First-principles data

BaBiMgF7 (P21/c) | r²SCAN | Cv(50 K) 57 J/(mol K) | Cv(100 K) 121 J/(mol K) | Cv(200 K) 192 J/(mol K) | Cv(298 K) 219 J/(mol K) | Cv(600 K) 241 J/(mol K) | Cv(1000 K) 246 J/(mol K)
Ag2AuF (P4/mmm) | r²SCAN | energy above hull (E_hull) 2 meV atom⁻¹ | cohesive energy of the solid 3.15 eV/atom | total DOS at the Fermi energy 0.14 per eV per atom | bare linear specific-heat coefficient γb 1.36 mJ/(mol K²) | density ρ 11.74 g/cm3 | formation energy E_f calculated with spin–orbit coupling (SOC) -0.636 eV/atom
Sr2PdPt (R3m) | PBEsol+DMFT | γel 5.380 mJ/(mol K²)
Ni3GaP3 (Imm2) | a learned potential, harmonic, on a structure that the potential relaxed and DFT didn't | ω_upper/ω_lower of the lowest phonon gap (MLIP, 1 if none) 1.08 | zero-point energy from a machine-learned potential 45.9 meV atom⁻¹ | vibrational entropy at 298 K by a learned potential 179.2 J/(mol K)
Ca2Cu6P5 (I4/mmm, No. 139) | r²SCAN | superconducting gap parameter Δ 0.10 meV | relative width of the superconducting gap distribution 210 % | London penetration length 79 nm | ξ 760 nm | phonon-enhanced Sommerfeld coefficient 8.0 mJ/(K² mol of formula units) | spin-summed density of states at the Fermi energy 0.17 per eV per atom [measured: Sommerfeld coefficient = 5.64 mJ/(mol K²) (from 1.8 to 10 K, from the heat capacity, on a polycrystal)]
antimony telluride (Sb2Te3) (P-3m1, No. 164) | r²SCAN+rVV10 | vibrational entropy S_vib at T = 50 K 47.0 J/(mol K) | vibrational entropy S_vib at T = 100 K 111.5 J/(mol K) | vibrational entropy S_vib at T = 200 K 191.0 J/(mol K) | vibrational entropy S_vib at T = 298 K 239.5 J/(mol K) | vibrational entropy S_vib at T = 600 K 326.0 J/(mol K) | vibrational entropy S_vib at T = 1000 K 389.5 J/(mol K) [measured: Sb2Te3 (R-3m): standard entropy = 57.5 cal/(mol K) (298 K, vapor pressure)]
Hf3Cu4 (I4/mmm) | r²SCAN | energy above hull (E_hull) 38 meV atom⁻¹ | cohesive energy of the solid 5.10 eV/atom | total DOS at the Fermi energy 0.37 per eV per atom | bare linear specific-heat coefficient γb 6.16 mJ/(mol K²) | density ρ 11.77 g/cm3 | formation energy E_f calculated with spin–orbit coupling (SOC) -0.152 eV/atom
Hf2MoSe4Te2 (P-6m2, No. 187) | PBEsol+DMFT | γel 4.608 mJ/(mol K²)
silver indium telluride (AgInTe2) (I-42d, No. 122) | PET-OMAD-S (machine-learned potential) | softest optical mode frequency at q = 0 (negative if unstable) 32.07 cm-1 | αV/3 (300 K) 11.73 10⁻⁶/K | average Grüneisen parameter at 300 K 1.149 | CP(T = 300 K) 98.44 J/(mol K) | 298.15 K entropy 188.36 J/(mol K) [measured: linear thermal expansion coefficient = 5.5 10⁻⁶/K]
CuAgGa2Se4 (I-4) | PET-OMAD-S (machine-learned potential) | αV/3 (300 K) 6.454 10⁻⁶/K | average Grüneisen parameter at 300 K 0.695 | CP(T = 300 K) 190.88 J/(mol K) | 298.15 K entropy 313.28 J/(mol K)
Ga2TeSeS (Cc, No. 9) | r²SCAN+rVV10 | Cv(50 K) 43.5 J/(mol K) | Cv(100 K) 80.0 J/(mol K) | Cv(200 K) 107.5 J/(mol K) | Cv(298 K) 116.0 J/(mol K) | Cv(600 K) 122.5 J/(mol K) | Cv(1000 K) 124.0 J/(mol K)
SrCu3Ge (P4/nmm, No. 129) | r²SCAN | energy above hull (E_hull) 94 meV atom⁻¹ | cohesive energy of the solid 3.67 eV/atom | total DOS at the Fermi energy 0.49 per eV per atom | bare linear specific-heat coefficient γb 5.80 mJ/(mol K²) | density ρ 6.45 g/cm3
NiPt (Amm2, No. 38) | PBEsol+DMFT | γel 21.96 mJ/(mol K²) [measured: Pt0.5Ni0.5 (alloy, disordered fcc, Fm-3m): Sommerfeld coefficient = 12.81 mJ/(mol K²) (polycrystal, disordered, low-temperature specific heat)]
Ca5Ge2As6 (Pbam, No. 55) | r²SCAN | energy above hull (E_hull) 39 meV atom⁻¹ | cohesive energy of the solid 3.73 eV/atom | total DOS at the Fermi energy 0.03 per eV per atom | bare linear specific-heat coefficient γb 1.0 mJ/(mol K²) | density ρ 4.16 g/cm3
SrNi3In2 (P6/mmm) | r²SCAN | energy above hull (E_hull) 146 meV atom⁻¹ | cohesive energy of the solid 3.59 eV/atom | total DOS at the Fermi energy 0.33 per eV per atom | bare linear specific-heat coefficient γb 4.74 mJ/(mol K²) | density ρ 7.40 g/cm3
dicobalt nitride (Co2N) (Pbcn, No. 60) | r²SCAN | energy above hull (E_hull) 204 meV atom⁻¹ | cohesive energy of the solid 4.55 eV/atom | total DOS at the Fermi energy 0.75 per eV per atom | bare linear specific-heat coefficient γb 5.31 mJ/(mol K²) | density ρ 7.98 g/cm3 [measured: Co2N (Pnnm): density = 7.66 g/cm³ (X-ray density)]
La2MnIr3As4 (P-4m2, No. 115) | r²SCAN | energy above hull (E_hull) 85 meV atom⁻¹ | cohesive energy of the solid 5.31 eV/atom | total DOS at the Fermi energy 0.39 per eV per atom | bare linear specific-heat coefficient γb 9.1 mJ/(mol K²) | density ρ 10.54 g/cm3 | formation energy E_f calculated with spin–orbit coupling (SOC) -0.905 eV/atom
Ba2Pd4Si3 (Cmce, No. 64) | r²SCAN | energy above hull (E_hull) 213 meV atom⁻¹ | cohesive energy of the solid 4.39 eV/atom | total DOS at the Fermi energy 0.45 per eV per atom | bare linear specific-heat coefficient γb 9.45 mJ/(mol K²) | density ρ 7.18 g/cm3
Sn3GeO5 (P21) | r²SCAN, harmonic, at constant volume | constant-volume heat capacity at 298 K (r2SCAN, harmonic approximation) 182.7 J/(mol K)
GdCu4Ag (F-43m) | r²SCAN | vibrational entropy S_vib at T = 50 K 24.0 J/(mol K) | vibrational entropy S_vib at T = 100 K 80.4 J/(mol K) | vibrational entropy S_vib at T = 200 K 166.8 J/(mol K) | vibrational entropy S_vib at T = 298 K 223.2 J/(mol K) | vibrational entropy S_vib at T = 600 K 325.2 J/(mol K) | vibrational entropy S_vib at T = 1000 K 401.4 J/(mol K)
Mg2Rh2IrZn5 (P4/mbm, No. 127) | r²SCAN | energy above hull (E_hull) 84 meV atom⁻¹ | cohesive energy of the solid 3.21 eV/atom | total DOS at the Fermi energy 0.48 per eV per atom | bare linear specific-heat coefficient γb 11.2 mJ/(mol K²) | density ρ 8.50 g/cm3 | formation energy E_f calculated with spin–orbit coupling (SOC) -0.331 eV/atom
Zr3O2 (R-3c) | r²SCAN | energy above hull (E_hull) 64 meV atom⁻¹ | cohesive energy of the solid 6.84 eV/atom | total DOS at the Fermi energy 0.16 per eV per atom | bare linear specific-heat coefficient γb 1.90 mJ/(mol K²) | density ρ 7.06 g/cm3
NbPd2 (Immm, No. 71) | r²SCAN | Cv(50 K) 21.6 J/(mol K) | Cv(100 K) 50.7 J/(mol K) | Cv(200 K) 67.5 J/(mol K) | Cv(298 K) 71.4 J/(mol K) | Cv(600 K) 74.1 J/(mol K) | Cv(1000 K) 74.4 J/(mol K)
YTiN2 (R-3m, No. 166) | r²SCAN | energy above hull (E_hull) 120 meV atom⁻¹ | cohesive energy of the solid 6.43 eV/atom | total DOS at the Fermi energy 0.33 per eV per atom | bare linear specific-heat coefficient γb 3.08 mJ/(mol K²) | density ρ 5.83 g/cm3
Zr4N (Cmce, No. 64) | r²SCAN | vibrational entropy S_vib at T = 50 K 10.0 J/(mol K) | vibrational entropy S_vib at T = 100 K 42.0 J/(mol K) | vibrational entropy S_vib at T = 200 K 100.0 J/(mol K) | vibrational entropy S_vib at T = 298 K 142.0 J/(mol K) | vibrational entropy S_vib at T = 600 K 223.5 J/(mol K) | vibrational entropy S_vib at T = 1000 K 285.5 J/(mol K)
Bi2GeO5 (Cmc21, No. 36) | r²SCAN+rVV10, harmonic | upper-to-lower edge frequency ratio of the lowest phonon band gap (r2SCAN, 1 if no gap) 1.24 | r2SCAN-calculated energy of zero-point motion 59.0 meV atom⁻¹ | r2SCAN vibrational entropy at 298 K 198.4 J/(mol K)
Nb2W2C3 (C2/m, No. 12) | PBEsol+DMFT | γel 6.818 mJ/(mol K²)
V3FeRu2 (P4/mmm, No. 123) | r²SCAN | energy above hull (E_hull) 76 meV atom⁻¹ | cohesive energy of the solid 5.44 eV/atom | total DOS at the Fermi energy 1.03 per eV per atom | bare linear specific-heat coefficient γb 14.52 mJ/(mol K²) | density ρ 8.74 g/cm3
TbNiZn11 (C2/m, No. 12) | r²SCAN, harmonic, at constant volume | constant-volume heat capacity at 298 K (r2SCAN, harmonic approximation) 311 J/(mol K)
La2Pd4ZnSn3 (P-4m2, No. 115) | r²SCAN | energy above hull (E_hull) 21 meV atom⁻¹ | cohesive energy of the solid 4.38 eV/atom | total DOS at the Fermi energy 0.57 per eV per atom | bare linear specific-heat coefficient γb 13.5 mJ/(mol K²) | density ρ 8.48 g/cm3 | formation energy E_f calculated with spin–orbit coupling (SOC) -0.822 eV/atom
Cu5Ge (Cmmm, No. 65) | r²SCAN | vibrational entropy S_vib at T = 50 K 17.4 J/(mol K) | vibrational entropy S_vib at T = 100 K 67.2 J/(mol K) | vibrational entropy S_vib at T = 200 K 150.0 J/(mol K) | vibrational entropy S_vib at T = 298 K 205.8 J/(mol K) | vibrational entropy S_vib at T = 600 K 307.8 J/(mol K) | vibrational entropy S_vib at T = 1000 K 383.4 J/(mol K)
MoPt9Sn2 (P4/mmm, No. 123) | r²SCAN | energy above hull (E_hull) 54 meV atom⁻¹ | cohesive energy of the solid 5.59 eV/atom | total DOS at the Fermi energy 0.44 per eV per atom | bare linear specific-heat coefficient γb 12.4 mJ/(mol K²) | density ρ 18.05 g/cm3 | formation energy E_f calculated with spin–orbit coupling (SOC) -0.284 eV/atom